| Crystal | Symmetry | Case | measured | Functional | Remark | Result |
|---|---|---|---|---|---|---|
| LiBiI4 | P2/m | - | - | G0W0@r²SCAN (with r²SCAN's spin-orbit coupling added) | - | calculated smallest direct gap from G0W0 with spin-orbit coupling 2.47 eV; calculated minimum direct gap minus fundamental gap from G0W0 with spin-orbit coupling 0.10 eV |
| hexagonal KBC | No. 194 | - | - | hybrid DFT (HSE06) | - | calculated bandgap energy 1.1 eV |
| Mg2ZnCdSn2O8 | Imm2 | - | - | SevenNet-l3i5 (machine-learned potential) | - | wavenumber of the lowest-lying optical phonon at the Brillouin zone centre (negative if imaginary) 107.8 cm-1 |
| MoMnSb | F-43m | - | - | DFT (r2SCAN) | - | E_f 0.1 eV atom⁻¹ |
| tetragonal VSiO(PO4)2 | No. 130 | - | - | r²SCAN+U | - | main component Vzz of the EFG tensor at V 6.04 ×10²¹ V/m²; EFG asymmetry parameter η at the V site 0.00; absolute value of the nuclear quadrupole coupling constant of vanadium 7.60 MHz; V NQR frequency ν_NQR (highest line) 1.63 MHz; main component Vzz of the EFG tensor at Si -0.68 ×10²¹ V/m²; EFG asymmetry parameter η at the Si site 0.00 |
| ScNbGa | P4/nmm | - | - | DFT (r2SCAN) | - | R at λ = 450 nm 51 %; R at λ = 550 nm 56 %; R at λ = 633 nm 57 %; R at λ = 650 nm 59 % |
| orthorhombic NbAuZnAl | No. 47 | - | - | DFT (r2SCAN) | - | occupation n_4d per Nb atom 4.8; band center ε_4d − EF of occupied Nb states -2.02 eV; occupation n_5d per Au atom 9.6; band center ε_5d − EF of occupied Au states -5.25 eV; occupation n_3d per Zn atom 9.9; band center ε_3d − EF of occupied Zn states -7.37 eV |
| triclinic Sn2WMo2S10 | No. 1 | In atom occupying a Sn lattice site (In_Sn), 1 out of 4 | - | DFT (r2SCAN) | doubtful: it includes the strain energy of another functional's geometry | ΔE_sub -0.1 eV |
| monoclinic Ba6SbS2Cl3 | No. 12 | - | - | r²SCAN+rVV10 | - | absolute value of the nuclear quadrupole coupling constant of sulfur 2.14 MHz; S NQR frequency ν_NQR (highest line) 1.07 MHz |
| monoclinic LaAs2 (lanthanum diarsenide) | No. 9 | vacant As site (Va_As), Wyck. 4a, frac. coords. 0.2 0.38 0.1, most defect-favoring growth limit | - | r²SCAN with HSE06 band edges | further charges may be stable | ΔHf (EF = E_VBM + Eg/2) 1.50 eV |
| MgS0.1875Se0.8125–CdS heterointerface grown on InP(001) | - | - | - | HSE06 with spin–orbit coupling | - | conduction band discontinuity ΔEc (positive if higher in CdS) -1.242 eV; valence band discontinuity ΔEv (positive if higher in MgS0.1875Se0.8125) -0.272 eV; calculated band gap of MgS0.1875Se0.8125 3.606 eV; calculated band gap of CdS 2.092 eV |
| rhombohedral Rb2Ba(SeO3)2 | No. 166 | - | - | r²SCAN+rVV10 | - | E_hull 94 meV atom⁻¹; cohesive energy of the solid 4.15 eV atom⁻¹; ρ_calc 3.17 g/cm³ |
| Ti3C | Immm | - | - | DFT (r2SCAN) | - | lightness (L*) 75; color coordinate a* 0.00; yellowness (b*) 3; C* 3 |
| tetragonal SrAg2V4O12 | No. 125 | - | - | DFT (r2SCAN) | - | second-order elastic constant C11 92.7 GPa; second-order elastic constant C12 47.3 GPa; second-order elastic constant C13 45.9 GPa; second-order elastic constant C33 75.7 GPa; second-order elastic constant C44 24.0 GPa; second-order elastic constant C66 23.0 GPa |
| orthorhombic InAl3As4 | No. 24 | neutral vacant As site (Va_As) (next to 3 Al and 1 In), 32-atom simulation cell | - | DFT-PBEsol | doubtful | net spin magnetic moment per cell 0.333 μ_B; highest spin moment of any atom 0.041 μ_B |
| tetragonal Mn2FeAl | No. 123 | - | - | PBEsol+DMFT | - | largest long-lived d-shell local moment in the paramagnetic state 1.875 μ_B; maximum equal-time d-shell moment 2.612 μ_B |
| triclinic Y2GeO4(CO3) | No. 2 | - | - | DFT (r2SCAN) | - | second-order elastic constant C24 -9.9 GPa; second-order elastic constant C25 5.1 GPa; second-order elastic constant C26 11.7 GPa; second-order elastic constant C34 9.8 GPa; second-order elastic constant C35 6.8 GPa; second-order elastic constant C36 3.0 GPa |
| triclinic OsI2F6 | No. 2 | - | - | r²SCAN+rVV10 | - | E_f -1.6 eV atom⁻¹ |
| orthorhombic NbCrB2 | No. 38 | - | - | DFT (r2SCAN) | - | mean interband ε″ (800–2500 nm) 33 |
| monoclinic In6Se7 | No. 11 | P atom occupying a Se lattice site (P_Se), 2e Wyckoff site, (x, y, z) = (0.24, 0.25, 0.23) | - | r²SCAN+rVV10 with HSE06 band edges | - | trap level Et − Ev (0/-) 0.00 eV; trap depth Ec − Et (0/-) 0.30 eV |
| rhombohedral Cd4ZnTe5 | No. 160 | - | - | r²SCAN+rVV10 | - | E_f -0.5 eV atom⁻¹ |
| monoclinic TeSe2 | No. 5 | - | - | rev-vdW-DF2 | - | net magnetization 0.0 Bohr magnetons per atom |
| tetragonal Cr2FeIr9 | No. 123 | - | - | DFT (r2SCAN) | - | maximum ρλ over the transport axes 12.9 ×10⁻¹⁶ Ω m²; charge-current spin polarization Pj 7 % |
| Li3Ce2AgSe6 | C2/m | - | - | hybrid DFT (HSE06) | - | calculated smallest direct band-gap energy Eg,dir 1.44 eV; calculated band gap with SOC 1.30 eV |
| hexagonal WMoSe4 | No. 187 | Se antisite on the Mo site (Se_Mo), at the allowed chemical potentials that minimize its formation energy | - | r²SCAN+rVV10 with HSE06 band edges | further charges may be stable | ΔHf (EF = E_VBM + Eg/2) 2.97 eV |
| tetragonal K5CdF8 | No. 82 | - | - | DFT (r2SCAN) | - | net magnetization 0.1 Bohr magnetons per atom |
| trigonal Li8Mn3GeO9 | No. 157 | - | - | r²SCAN+U | - | bulk modulus B0 78 GPa |
| AgPt4Zn3 | I4/mmm | - | - | DFT-PBEsol | - | E_f -0.4 eV atom⁻¹ |
| amorphous Fe63B14Co13Ti10 | - | - | - | DFT (r2SCAN) | a learned potential made the glass; this method failed its lab check | κph at room temperature 0.88 W m-1 K-1 |
| cubic KReCl6 | No. 216 | - | - | r²SCAN+rVV10 | - | 400–700 nm absorption cross section per volume of a sphere in water in the small-particle limit 8.1 μm²/μm³; 700–1350 nm absorption cross section per volume of a sphere in water in the small-particle limit 0.82 μm²/μm³ |
| wurtzite BeO | P63mc | +2% uniaxial strain along [11-20], other dimensions held | unstrained BeO (wurtzite, P63mc): band gap = 10.6 eV | hybrid DFT (HSE06) | - | calculated bandgap energy 9.3 eV |
| AgGaO(SO4) | C2/c | - | - | DFT (r2SCAN) | - | B/G 3.33; longitudinal sound velocity 5.04 km/s; transverse sound velocity 2.33 km/s; mean acoustic wave velocity 2.63 km/s; Debye temperature 345 K; glass limit of κ_lat 1.1 W m-1 K-1 |